Simulation summary

Formula  Space group  Case  Method  Remark  Result  measured
monoclinic NpCuLi4O6  #5  -  r2SCAN  -  net magnetization 0.00 μB per atom  -
trigonal CoLiS2  #164  -  r2SCAN  -  Co quadrupolar coupling constant CQ (absolute value) 20.8 MHz; highest Co NQR frequency 4.46 MHz; electric field gradient Vzz at S -2.95 ×10²¹ V/m²; electric field gradient asymmetry η at the sulfur nucleus 0.00; S quadrupolar coupling constant CQ (absolute value) 4.96 MHz; highest S NQR frequency 2.48 MHz  -
hexagonal Sr3Na3Sb2P  #189  -  r²SCAN+rVV10  -  Sr quadrupolar coupling constant CQ (absolute value) 27.0 MHz; highest Sr NQR frequency 4.49 MHz; electric field gradient Vzz at Sb -3.07 ×10²¹ V/m²; electric field gradient asymmetry η at the antimony nucleus 0.00; Sb quadrupolar coupling constant CQ (absolute value) 40.3 MHz; highest Sb NQR frequency 12.1 MHz  -
cubic ZnRuCoGe  #216  -  r2SCAN  -  Co 3d partial density of states at the Fermi level per eV per Co atom 0.40; Ru 4d partial density of states at the Fermi level per eV per Ru atom 0.37; Zn 3d partial density of states at the Fermi level per eV per Zn atom 0.017; Ge 4s partial density of states at the Fermi level per eV per Ge atom 0.021; Ge 4p partial density of states at the Fermi level per eV per Ge atom 0.13  -
tetragonal magnesium thiogallate (MgGa2S4)  #82  -  r2SCAN  -  NLO coefficient d_powder 9.67 pm/V; maximum SHG coefficient d for parallel pump and harmonic polarizations 13.2 pm/V; Miller's ratio 0.173 pm/V  -
triclinic C25H20N2O8  #1  -  r²SCAN+rVV10  -  E above hull 331 meV atom⁻¹; crystal binding energy relative to isolated atoms 5.12 eV per atom; density 1.52 g/cm3  -
trigonal Al3CuO5  #164  -  r2SCAN  -  net magnetization 0.00 μB per atom  -
Zr6CI12  R-3  -  r²SCAN+rVV10  -  cell volume per atom 32.5 Å3/atom  -
monoclinic zirconia  #14  N_O-H_i pair  HSE06  -  metastable (4+/3+) level relative to the valence band maximum 1.52 eV; metastable (4+/3+) level's depth below the conduction band minimum 3.69 eV; metastable (3+/2+) level relative to the valence band maximum 0.74 eV; metastable (3+/2+) level's depth below the conduction band minimum 4.47 eV; metastable (2+/+) level relative to the valence band maximum 2.23 eV; metastable (2+/+) level's depth below the conduction band minimum 2.98 eV  -
orthorhombic Pb5Ge2Si3  #44  -  PBEsol  -  cell volume per atom 29.4 Å3/atom  -
Ti3ReAu2  P4/mmm  -  HISS  doubtful: the run may have ended in a false, metastable or unconverged electronic or spin state  lowest optical-branch frequency at the BZ center (negative for an imaginary mode) -90.25 cm-1  -
Hf2ZnSi  P21/m  -  r2SCAN  metallic, and in good metals electrons carry most of the heat  ratio of bulk modulus to shear modulus 1.59; P-wave velocity VP 4.98 km s⁻¹; transverse acoustic velocity 2.91 km s⁻¹; average sound velocity 3.23 km s⁻¹; θ_Debye 369 K; minimum lattice contribution to the thermal conductivity 0.89 W/mK  -
monoclinic RhCoFe4  #12  -  r2SCAN  -  ΔEf -0.17 eV per atom  -
orthorhombic CsHO  #36  -1.5% biaxial strain parallel to (001)  HSE06  -  cell volume per atom 19.0 Å3/atom  -
monoclinic cobalt pyrophosphate (Co2P2O7)  #14  -  r²SCAN+U  -  pressure coefficient of the band gap dE_g/dP -7.9 meV/GPa; theoretical derivative of the band gap with respect to ln V 0.91 eV; theoretical direct-gap volume deformation potential aV 1.38 eV; relative change in magnetic moment per unit volumetric strain, (dM/M)/(dV/V) 0.03; hydrostatic bulk modulus 116 GPa  -
CaMgZnF6  P-31c  neutral Ca vacancy, Ca-rich  r2SCAN  -  energy of formation with atoms fixed at their unrelaxed positions 15.26 eV; change in total magnetization 2 μ_B  -
trigonal Zn2KRbSb2  #164  -  LDA  -  ΔEf -0.35 eV per atom  -
tetragonal AgIn2Sb  #123  -  PET-OMat-S (machine-learned potential)  doubtful: it relaxed to a cell whose proportions differ from the given one's by over 8%  lowest optical-branch frequency at the BZ center (negative for an imaginary mode) -39.50 cm-1  -
orthorhombic Cd3HgSe4  #31  In_Cd, Wyckoff position 4b at (0.25, 0.67, 0.0)  r²SCAN+rVV10 with HSE06 band edges  -  (+/0) level relative to the valence band maximum 1.13 eV; (+/0) level's depth below the conduction band minimum 0.01 eV  -
Ca3Mg2In  P4/mmm  -  r2SCAN  -  ε2^inter(3 eV) 6.3; ε2^inter(5 eV) 2.4  -
trigonal SnCd2Tl3F9  #164  -  r2SCAN  -  E above hull 62 meV atom⁻¹; crystal binding energy relative to isolated atoms 3.49 eV per atom; density 6.84 g/cm3; formation energy with SOC -2.147 eV per atom  -
orthorhombic chromium tetraboride (CrB4)  #71  -1.6% strain applied along the [100] axis  HSE06  -  cell volume per atom 7.2 Å3/atom  unstrained CrB4 (Immm): volume = 7.45 Å³/atom (diffraction)
tetragonal InCoLa2  #123  -  r2SCAN  -  La magnetic moment -0.17 μ_B; Co magnetic moment 1.67 μ_B; In magnetic moment 0.04 μ_B  -
orthorhombic PtZr3N  #63  -  r2SCAN  -  shear modulus of elasticity 85 GPa; elastic modulus 221 GPa  -
orthorhombic SnIrY  #62  Cu_Ir, on 1 of 8 sublattice sites  PBEsol  -  density of electronic states g(E) within roughly 0.4 eV on either side of the Fermi level 0.562 states/eV per atom  -
tetragonal SrGe2P2  #105  V_P  r²SCAN with HSE06 band edges  -  300 K emission peak width (FWHM) for capture of a CBM electron by the +1 charge state 0.27 eV  -
monoclinic CAS2 (CaAl2Si2O8)  #4  electrons in the conduction band  r²SCAN with spin–orbit coupling  -  Seebeck coefficient S at T = 300 K and doping concentration 1e+18 cm⁻³ -406 uV/K; Seebeck coefficient S at T = 300 K and doping concentration 1e+19 cm⁻³ -216 uV/K; Seebeck coefficient S at T = 300 K and doping concentration 1e+20 cm⁻³ -69 uV/K  -
rhombohedral La2OSeF2  #166  H_i, in the growth limit that most favours this defect  r²SCAN with HSE06 band edges  -  defect formation energy at the valence band maximum (q = +1) -0.65 eV; defect formation energy at the valence band maximum (q = -1) 3.05 eV  -
Sr2MnWO6  P21/c  at 300 K  r²SCAN+U  -  median free path of the heat carriers 22 nm; median speed of heat-carrying phonons 2.8 km s⁻¹; median τ of heat-carrying phonons 8.0 ps  -
monoclinic potassium triborate (KB3O5)  #14  -  r²SCAN+D4  -  theoretical lowest direct bandgap 5.93 eV  -
monoclinic PtLa4Se2S  #10  -  r²SCAN+rVV10  -  bare Drude plasma energy 2.50 eV; lowest of the three principal unscreened plasma energies 1.95 eV; ħω of the lowest plasmon 2.08 eV; energy width of the transparent range above the plasmon 0.00 eV; plasmonic quality factor −ε1/ε2 at 633 nm 0.17; percentage of solar radiation absorbed by an opaque slab 59 %  -
sinhalite (AlMgBO4)  -  -  r2SCAN  -  theoretical electronic band gap 7.16 eV  -